{"compound": "Mo3 Se6 Te2 W1", "space_group": "P-6m2", "method": "r²SCAN+rVV10", "G-modulus [GPa]": 34.4, "elastic modulus (E) [GPa]": 83.3, "Poisson's ratio σ": 0.21, "density [g/cc]": 7.62, "hydrostatic bulk modulus [GPa]": 37.6, "universal anisotropic index": 3.5}
{"compound": "ZnInAl10", "space_group": "C2/m", "method": "MACE-MPA-0 (machine-learned potential)", "polycrystalline shear wave velocity [km s⁻¹]": 2.394, "elastic-constant Debye temperature TD [K]": 311.5}
{"compound": "Cd2 Fr2 S1 Te2", "space_group": "C2/m", "method": "r²SCAN+rVV10", "minimum cadmium–sulfur bond distance d_min [Å]": 2.48, "minimum cadmium–tellurium bond distance d_min [Å]": 2.87, "minimum francium–sulfur bond distance d_min [Å]": 3.48}
{"compound": "Co1 O6 Sr2 W1", "space_group": "C2/m", "method": "r²SCAN+U", "volume per atom [A^3/atom]": 12.5, "experiment": "Co1 O6 Sr2 W1 (P21/c): volume 12.39 Å³/atom (diffraction)"}